AmTiO3Cl (C2/m) by r²SCAN → μ_0M 0.74 T
cesium bisulfate (P21/m, No. 11) by r²SCAN → NN H–O separation 1.20 Å, NN S–O separation 1.44 Å, NN Cs–O separation 3.13 Å
Ta4WMn (P4/mmm, No. 123), (100) slab, a half layer of Ta2Mn termination above Ta2W by r²SCAN → E_vac − E_F 4.0 eV
Ag2ZnSiO4 (Pc, No. 7), bands: hse06, direction: fastest, kelvin: 300, field: 100, length: 50, deformation: 1.83 by ensemble Monte Carlo (on r2SCAN's valleys corrected by HSE06, with an input set by hand) (remark: with an input chosen by hand) → peak electron drift velocity 2.00 10⁷ cm/s, field required for 90% of maximum electron velocity 290 kV/cm, electron v_d (100 kV/cm) 0.84 10⁷ cm/s, electron ⟨E⟩ at 100 kV/cm 0.055 eV, transient electron drift velocity averaged over the initial 50 nm at 100 kV/cm 0.80 10⁷ cm/s, Monte Carlo electron mobility along the field 110 cm²/(V s)
ordered Sr0.4Ca0.6GaSi (P-6m2, No. 187) by r²SCAN → V_zz at the Sr nucleus 0.90 ×10²¹ V/m², asymmetry parameter η of the Sr EFG tensor 0.00, magnitude of the Sr quadrupole coupling constant 6.61 MHz, highest nuclear quadrupole resonance frequency of strontium 1.10 MHz
YMgCo2Ni2 (Imm2, No. 44), (100) slab by r²SCAN → E_vac − E_F 3.7 eV
sinoite (disilicon dinitride oxide), Al-on-Si substitution paired with an Al-on-Si substitution (AlSi–AlSi) by PBE0 → charge-state transition level (+1/0) referenced to the VBM 0.39 eV, charge-state transition level (0/−1) referenced to the VBM 1.11 eV, charge-state transition level (−1/−2) referenced to the VBM 2.41 eV
CuAl2(P2O7)2 (P21/c, No. 14) by r2SCAN+U → ΔE_f -2.6 eV/atom
NiPt3B2 (Pm, No. 6) by r²SCAN → density of states at the Fermi level with spin-orbit coupling 0.28 per eV per atom, cohesion energy calculated with SO coupling 5.62 eV/atom
Y2CuGa3 (Pmm2) by r²SCAN → ΔE_f -0.7 eV/atom
Bi2Se3 (P-3m1), at 300 K by r2SCAN+rVV10 → phonon frequency below which 50% of the heat is carried 27 1/cm, phonon frequency below which 90% of the heat is carried 96 1/cm
CdCu7O8 (P3m1, No. 156), -1.5% biaxial strain parallel to (0001) by r²SCAN → length of lattice vector a 3.116 Å, c lattice constant 21.99 Å, crystal density 6.152 g/cm^3, nearest-neighbor distance averaged over all atoms 1.926 Å, shortest bond length from Cd to its first coordination sphere 2.163 Å, first-shell Cd bond distance (max.) 2.178 Å
Fe2Co3Ga (P-3m1, No. 164) by r2SCAN, harmonic → upper limit of the r2SCAN phonon spectrum 318 1/cm, r2SCAN minimum phonon frequency ω_min over cell-doubling modes (< 0 if imaginary) 56 1/cm, r2SCAN ratio of the top to the bottom of the first phonon gap (1 if gapless) 1, volumetric lattice heat capacity C_V/V at 298 K from r2SCAN harmonic phonons 3.277 MJ/(m³·K)
Ca2AuZnSn2 (P-6m2, No. 187) by r²SCAN → mean atomic volume 25 A^3/atom
iron(III) niobate (Cmmm, No. 65) by DFT-LDA (remark: not the ground state; doubtful: it includes the strain energy of another functional's geometry) → ΔE_f -2.3 eV/atom
Ba2TiOF6 (Cc, No. 9) by r²SCAN → ε_∞ 2.74, ionic dielectric constant 9.20, real part of the refractive index 1.66, birefringence 0.151, reflectance in the transparent region below the gap 0.061, clamped-ion polarisability 13.5 Å³ per formula unit
Sr8PtIn2 (C2/m, No. 12) by r²SCAN (remark: metallic, and in good metals electrons carry most of the heat) → bulk/shear modulus ratio 1.96, longitudinal sound velocity v_L 2.85 km/s, transverse wave speed c_T 1.57 km/s, mean sound velocity v_m 1.75 km/s, Θ_D 154 K, κ_L,min 0.29 W/(m K)
Y2Cu2O2SeS (P4mm), electrons by HSE06 + spin-orbit coupling → thermopower S with 1e+18 carriers/cm³ at 300 K -359 uV/K, thermopower S with 1e+19 carriers/cm³ at 300 K -174 uV/K, thermopower S with 1e+20 carriers/cm³ at 300 K -54 uV/K
MnFeNi2 (R3m, No. 160) by r²SCAN (remark: doubtful) → softest optical mode frequency at q = 0 (negative if unstable) 96.50 1/cm
BaY3F11 (P-1, No. 2) by r²SCAN → ΔE_f -4.4 eV/atom
CrNbO4 (C2/m) by HSE → theoretical minimum direct band gap 4.33 eV [experiment: CrNbO4 (alloy, P42/mnm): band gap = 2.39 eV (UV-vis diffuse reflectance)]
In2AlAs3 (I-4m2, No. 119) by r2SCAN+rVV10 → bulk/shear modulus ratio 1.99, longitudinal sound velocity v_L 4.64 km/s, transverse wave speed c_T 2.54 km/s, mean sound velocity v_m 2.83 km/s, Θ_D 284 K, κ_L,min 0.61 W/(m K)
Mo6BGe2 (P-31m, No. 162) by MS-PBEl → electronic density of states near the Fermi level (within about 0.4 eV) 0.763 states/eV per atom
Sr2Bi2O2S3 (C2/m, No. 12) by GGA-PBEsol → theoretical minimum direct band gap 1.468 eV
ordered CoGa0.5Al0.5, (110)-oriented film, t ≈ 8 Å, outermost Al atoms replaced with In by HSE → theoretical energy band gap 0.0 eV
TaCrCo (Amm2, No. 38) by r²SCAN → DOS at E_F 0.99 per eV per atom
ordered ZnTe0.2Se0.8 (R3m, No. 160) by HSE → theoretical energy band gap 1.4 eV
NaCl-type calcium selenide by r2SCAN+rVV10 → electron DOS mass m_de 1.0 mₑ, 300 K effective density of conduction-band states N_C 2.6e+19 cm^-3, E_CB2 − E_CB1 3.02 eV, m_h 0.75 mₑ, hole DOS mass m_dh 1.4 mₑ, valence band effective density of states N_v at 300 K 4.4e+19 cm^-3
Rb2NaTa3O9 (P-3m1) by r²SCAN → effective mass of electrons 0.40 mₑ
Ta5W4Cu (P4/mmm), (101) surface, 12.6 Å film by HSE → electronic density of states near the Fermi level (within about 0.2 eV) 0.636 states/eV per atom
InSnPS6 (R3, No. 146) by LAK → effective mass of electrons 0.23 mₑ
CaAl2Si2-type BaCd2As2, bands: r2scan, direction: fastest, kelvin: 300, field: 100, length: 50 by Monte Carlo on r2SCAN's valleys (remark: with couplings borrowed from higher states) → peak electron drift velocity 1.34 10⁷ cm/s, field required for 90% of maximum electron velocity 16 kV/cm, electron peak-velocity field 21 kV/cm, relative decrease in electron velocity between the peak-velocity field and twice that field 25 %, electron v_d (100 kV/cm) 0.68 10⁷ cm/s, electron ⟨E⟩ at 100 kV/cm 0.677 eV